Computed values

According to HSE06+SOC, the Ge–ZnSe heterointerface, coherently strained to (110)-oriented ZnSe (remark: this method failed a lab check: barrier for electrons) has an electron barrier from the first layer into the second of 0.053 eV. In the lab, the interface of Ge with ZnSe shows a conduction band offset of 0.51 eV (in size, average value, amorphous and crystalline Ge, photoemission).
According to r²SCAN, tetragonal Fe4TaTi5 (P4/mmm) has a unscreened plasma energy of free electrons of 3.32 eV, a least unscreened plasma energy over polarisations of 2.26 eV, a lowest plasmon of 10.43 eV, a sunlight absorbed by an opaque piece of 42 %, a daylight through a 10 nm film of 13 % and a width of hyperbolic range of 0.00 eV.
According to r²SCAN with HSE06 band edges, N on S's site in Cu2ZnSiSe2S2 (C2) (remark: further charges may be stable) has a unpaired electrons (charge 0) of 1 and a unpaired electrons (charge -1) of 0.00.
At the HSE level, double perovskite TiLa2MgO6 shows a volume of 12.1 Å³/atom. Measurements on it find a volume of 12.10 Å³/atom (diffraction).
According to HSEsol, Ni31Si12 (P321) has an isotropic shear modulus of 73.7 GPa, an isotropic Young's modulus of 200 GPa, an isotropic Poisson's ratio of 0.359, an elastic constant C11 of 348 GPa, an elastic constant C12 of 196 GPa and an elastic constant C13 of 179 GPa. As measured, Ni31Si12 (P321) has a Young's modulus of 177 GPa (average in polycrystalline thin film).
According to r²SCAN+rVV10, orthorhombic Ca3Te2Se (Immm) has a rms displacement at 298 K (Se, a) of 0.094 Å, a rms displacement at 298 K (Se, b) of 0.105 Å and a rms displacement at 298 K (Se, c) of 0.096 Å.
According to r²SCAN+rVV10 with HSE06 band edges, the sulfur self-interstitial (S_i) in orthorhombic diantimony trisulfide (remark: further charges may be stable) has a zero phonon line (hole capture at charge +1) of 0.95 eV and a relaxation energy (hole capture at charge +1) of 0.70 eV.
At the r²SCAN level, cubic aluminium nitride (F-43m) shows a vibrational free energy (50 K) of 99 meV/atom, a vibrational free energy (100 K) of 99 meV/atom, a vibrational free energy (200 K) of 96 meV/atom, a vibrational free energy (298 K) of 88 meV/atom, a vibrational free energy (600 K) of 36 meV/atom and a vibrational free energy (1000 K) of -84 meV/atom.
According to LDA, trigonal Zn2Ag (P-3m1) (with the lattice vectors of PtZn2) has a density of states within about 0.2 eV of the Fermi level of 0.256 states/eV per atom and a mean Fermi velocity of 11.79 10⁵ m/s.
At the HSE level, monoclinic C4H5CoN9 (P21/c) shows a calculated least direct gap of 3.11 eV.
At the HSE06+SOC level, hole transport in orthorhombic Te2SeO7 (Pmn21) shows a Seebeck coefficient at 600 K (doping 1e+18 per cm³) of 661 μV/K, a Seebeck coefficient at 600 K (doping 1e+19 per cm³) of 463 μV/K, a Seebeck coefficient at 600 K (doping 1e+20 per cm³) of 268 μV/K and a Seebeck coefficient at 600 K (doping 1e+21 per cm³) of 93 μV/K.
At the r²SCAN+rVV10 level, a-Si0.69Zr0.16Al0.15Ox (remark: a learned potential made the glass) shows a harmonic heat capacity (500 K) of 0.851 J/(g K) and a harmonic heat capacity (600 K) of 0.902 J/(g K).
At the HSE level, a beryllium-for-aluminum substitution (Be_Al) in sapphire (aluminum(III) oxide) shows a transition level above valence band (+2/+1) of 0.37 eV, a transition level below conduction band (+2/+1) of 7.74 eV, a transition level above valence band (+1/0) of 0.82 eV, a transition level below conduction band (+1/0) of 7.28 eV, a transition level above valence band (0/-1) of 1.18 eV and a transition level below conduction band (0/-1) of 6.93 eV.
At the r²SCAN level, the (110) surface of Mg2MnNi2Cu (Cmcm) shows a work function of 3.87 eV.
At the r²SCAN+rVV10 level, the Cu2GeTe3 (121)/LaGaO3 (110) interface shows a shortest distance across of 1.83 Å and an interface dipole of 1.61 eV.
At the r²SCAN level, orthorhombic AlHf2Si3 (Amm2) shows an energy of formation of -0.56 eV/atom.